Simulation summary

AuCN (space group P6mm) was studied in SevenNet-l3i5+D3(BJ) (machine-learned potential), where its cell volume per atom equals 17.0 A^3/atom.

Within r2SCAN meta-GGA, VWB4 (space group Pmma) (2 + 2 superlattice) is found to have a cell volume per atom of 8.3 A^3/atom.

Cm2O2Se (space group P-3m1) was studied in r2SCAN meta-GGA, where its cell volume per atom equals 18.8 A^3/atom.

Ba2AgAu4Si3 (space group P-4m2) was studied in r2SCAN meta-GGA, where its cell volume per atom equals 22.0 A^3/atom.

Within rev-vdW-DF2, FeC4O4 (space group Ibam) is found to have a cell volume per atom of 14.0 A^3/atom.

Within r2SCAN meta-GGA, Nb3Re4Al2 (space group I4/mmm) is found to have a cell volume per atom of 15.6 A^3/atom.

CaIr3B (space group Pm-3m) was studied in AM05, where its cell volume per atom equals 14.4 A^3/atom.

MgMoIr2 (space group P4/mmm) was studied in HSE06 hybrid DFT, where its cell volume per atom equals 14.7 A^3/atom.

Experiment gives C7H9NO2S (P1) a volume of 10.14 Å³/atom (295 K, diffraction). C7H9NO2S (space group P1) was studied in r²SCAN+rVV10, where its cell volume per atom equals 9.4 A^3/atom.

La4BiSbO10 (space group Pnma) (ISPIN = 1) was studied in r²SCAN+rVV10, where its cell volume per atom equals 15.3 A^3/atom.

VFe4AlSi2 (space group R-3m) (R-3m order with 100% unlike pairs) was studied in r2SCAN meta-GGA, where its cell volume per atom equals 10.7 A^3/atom.

Experiment gives NiAl (Pm-3m) a volume of 11.96 Å³/atom (diffraction). NiAl (space group P213) was studied in DFT-LDA, where its cell volume per atom equals 11.6 A^3/atom.

Within SevenNet-0 (machine-learned potential), Cs4MgAs2 (space group R-3m) is found to have a cell volume per atom of 50.2 A^3/atom.

Ca4Ti4O11 (space group P1) was studied in r2SCAN meta-GGA, where its cell volume per atom equals 11.9 A^3/atom.

Cu3Au-type PtCu3 was studied in r2SCAN meta-GGA, where its cell volume per atom equals 12.5 A^3/atom.

Si2SeS3 (space group P21) was studied in SCAN+rVV10, where its cell volume per atom equals 24.0 A^3/atom.

Ca6PdSb2 (space group P-62m) was studied in r²SCAN+rVV10, where its cell volume per atom equals 29.7 A^3/atom.

Within SOGGA11, vacancy-ordered double perovskite Rb2PtBr6 is found to have a cell volume per atom of 43.8 A^3/atom.

BaCaLaNbO6 (space group Cm) was studied in DFT (PBEsol), where its cell volume per atom equals 14.9 A^3/atom.